First-principles data

Formula	Space group	Method	Remark	Calculated E_g [eV]	experiment
Cd2CuZnO4	P-42m	r2SCAN meta-GGA	doubtful: it relaxed to a cell whose proportions differ from the given one's by over 8%	0.32	-
1T-ZrSe2	P-3m1	HSEsol	-	0.87	band gap = 1.2 eV (1T)
hexagonal CsAlF4 (cesium tetrafluoroaluminate)	P-62m	HSE06 hybrid DFT	-	9.33	-
triclinic YbSi2O2N2	P1	HSE06 hybrid DFT	-	2.29	-